- tetragonal PaNpO₆ (I4/mmm, No. 139): DFT (r2SCAN) volume 18.5 Å³/atom
- SrCuF4 (I4/mcm): derived from the RPA on the spins' coupling (on r2SCAN+U's orbitals) (remark: too small to rank the orders) energy gain of the best antiparallel spin arrangement over parallel alignment in the random phase approximation 0.0 meV per magnetic atom
- rhombohedral ordered LiHgP₀.₅Sb₀.₅ (R3m, No. 160): SevenNet-0 (machine-learned potential) (remark: doubtful: it relaxed to a cell whose proportions differ from the given one's by over 8%) lowest optical phonon frequency at Γ (imaginary shown as negative) 29.81 cm⁻¹
- tetragonal MnPt₂Sb (I4/mmm, No. 139): hybrid DFT (HSE06) magnetic moment 1.00 Bohr magnetons per atom
- tetragonal LuTiSi(001) surface (P4/nmm, No. 129), top layer Lu, then Si: DFT (r2SCAN) change in distance of the outermost Lu atoms from the slab midplane on relaxation -0.10 angstrom
- monoclinic LaMgMnSnO₆ (Pc, No. 7): r2SCAN+U shifted to the HSE06 gap static index of refraction (electronic only) 2.04, high-frequency relative permittivity 4.17, refractive index at 589 nm 2.10, long-wavelength refractive-index anisotropy 0.133, Δn at 589 nm 0.157, V-number 26
- monoclinic SrAl₂O₄ (P2₁, No. 4): DFT (r2SCAN) dE_g/dP 67.5 meV/GPa, calculated volume deformation potential of the band gap a_V -5.76 eV, calculated V(∂E_g^dir/∂V) -5.08 eV, bulk modulus 85.3 GPa
- Zn₀.₅₁Ge₀.₂₉W₀.₂O₁.₆₉ glass: DFT (r2SCAN) (remark: a learned potential made the glass) ε(0) 10.8
- fluorite-type LuH₂ (Fm3̄m, No. 225): AM05 volume 10.2 Å³/atom; vs measured: volume = 10.62 Å³/atom (diffraction)
- monoclinic ScIn₂S₄ (C2/m, No. 12): DFT (r2SCAN) bulk elastic modulus 49 GPa
- CuSnTe2 (R-3m): DFT-PBEsol lowest optical phonon frequency at Γ (imaginary shown as negative) 78.72 cm⁻¹, e-ph resistivity at 300 K (I ∥ ab) 24.32 uOhm cm, ρ_ph(300 K) along c 21.31 uOhm cm, dimensionless electron–phonon coupling λ_el-ph 0.516, electronic mean free path at T = 300 K 6.981 nm
- monoclinic Na₂MoTe₄O₁₂ (C2/c, No. 15): DFT (r2SCAN) Na-site V_zz 1.01 ×10²¹ V/m², asymmetry parameter η of the Na EFG tensor 0.67, magnitude of C_Q(Na) 2.54 MHz, highest zero-field quadrupole resonance frequency of the Na nuclei 1.36 MHz, Mo-site V_zz -4.34 ×10²¹ V/m², asymmetry parameter η of the Mo EFG tensor 0.64
- tetragonal ZrMn₄P₂ (P4₂/mnm, No. 136): DFT (r2SCAN) NN Mn–P separation 2.31 angstrom, NN Zr–P separation 2.80 angstrom
- tetragonal VCo₈(110) surface (I4/mmm, No. 139), 10.4 Å film: DFT-PBEsol (remark: doubtful) DOS within ~0.2 eV of E_F 1.203 states/eV per atom, spin polarisation of the electronic states near the Fermi level -65.05 %, highest spin magnetic moment among all atomic sites 1.572 μB
- orthorhombic Ca₂La₃Mg₂ (Cmmm, No. 65): DFT (r2SCAN) mean Ca Bader volume 27.3 Å3, mean La Bader volume 35.7 Å3, mean Mg Bader volume 42.8 Å3
- Cu₂S (101)/Sr₂ZnN₂ (001) heterojunction: r2SCAN+rVV10 with HSE06 band edges valence band offset (Cu₂S relative to Sr₂ZnN₂) -1.13 eV, conduction band offset (Cu₂S relative to Sr₂ZnN₂) -1.44 eV
- cubic Zr₇Bi (Fm3̄m, No. 225): DFT (r2SCAN) volume 23.1 Å³/atom
- tetragonal CuZnMnGaO₄ (I4̄, No. 82): HSEsol volume 11.9 Å³/atom
- tetragonal Ti₂W (I4/mmm, No. 139), -3% biaxial strain in the (001) plane: vdW-DF2 volume 17.0 Å³/atom
- Heusler Pd₂MnAl(110) surface: DFT (r2SCAN) workfunction 4.56 eV
- tetragonal SrHg₂Mg₂ (I4/mmm, No. 139): r2SCAN+rVV10 volume 25.9 Å³/atom
- tetragonal SmRuGe (P4/nmm, No. 129): DFT (r2SCAN) mean Sm Bader volume 20.9 Å3, mean Ru Bader volume 18.3 Å3, mean Ge Bader volume 22.5 Å3
- orthorhombic SrNiIn₂ (Cmcm, No. 63): DFT (r2SCAN) volume 24.8 Å³/atom
- triclinic Ag₅AuTe₆ (P1̄, No. 2): r2SCAN+rVV10 NN Au–Te separation 2.67 angstrom, NN Ag–Te separation 2.71 angstrom
- tetragonal Ti₅Ir₄Cu (P4/mmm, No. 123): DFT (r2SCAN) Ti 3d PDOS at E_F (states/eV/Ti atom) 1.07, Ir 5d PDOS at E_F (states/eV/Ir atom) 0.82, Cu 3d PDOS at E_F (states/eV/Cu atom) 0.16
- monoclinic ordered In₀.₂₅Al₀.₇₅N (Cm, No. 8), vacancy on the indium sublattice (VIn), in equilibrium with the phases into which the crystal would decompose: r2SCAN with HSE06 band edges defect formation energy at the valence band maximum (q = +3) 3.62 eV, defect formation energy at the valence band maximum (q = +2) 4.20 eV, defect formation energy at the valence band maximum (q = 0) 5.63 eV, defect formation energy at the valence band maximum (q = -1) 7.35 eV, defect formation energy at the valence band maximum (q = -2) 9.57 eV, defect formation energy at the valence band maximum (q = -3) 12.56 eV
- monoclinic LaYSe₄ (C2/m, No. 12): PET-OMAD-S+D3(BJ) (machine-learned potential) Voigt–Reuss–Hill shear modulus 18.73 GPa, E_VRH 50.75 GPa, highest Gamma-point phonon wavenumber of the calculated cell 259.9 cm⁻¹, Poisson's ratio (Voigt–Reuss–Hill average) 0.354, isotropic aggregate V_P 3.812 km s⁻¹, transverse wave speed c_T in a polycrystalline solid 1.810 km s⁻¹
- triclinic CdAl₂B₂₈ (P1, No. 1): r2SCAN shifted to the HSE06 gap static index of refraction (electronic only) 3.04, high-frequency relative permittivity 9.26, refractive index at 589 nm 3.33, long-wavelength refractive-index anisotropy 0.085, Δn at 589 nm 0.159, photon energy at which the direct absorption coefficient reaches 1 μm⁻¹ 1.80 eV
- tetragonal AgMn₂InTe₄ (I4̄2m, No. 121), at 300 K: r2SCAN+rVV10 cubic-to-harmonic force ratio in percent at classical thermal displacements 24, four-phonon scattering as a percentage of all scattering of heat-carrying phonons 32, wave-like tunneling share of κ_L in percent 3
- monoclinic ordered Bi₂S₀.₅Te₀.₅Se₂ (Cm, No. 8): PBEsol+D3(BJ) direction-averaged hole mass m_h (harmonic mean) 0.373 m0
- tetragonal MnFe₂F₆ (P4₂/mnm, No. 136), at 300 K: r2SCAN+U κ_L along a 6.2 W/(m K), lattice thermal conductivity κ_l in the b direction 6.2 W/(m K), κ_L along c 8.3 W/(m K)
- orthorhombic Sc₃₂CSe₈S₂₄ (Fmm2, No. 42), no spin: DFT (r2SCAN) E_f -1.96 eV/atom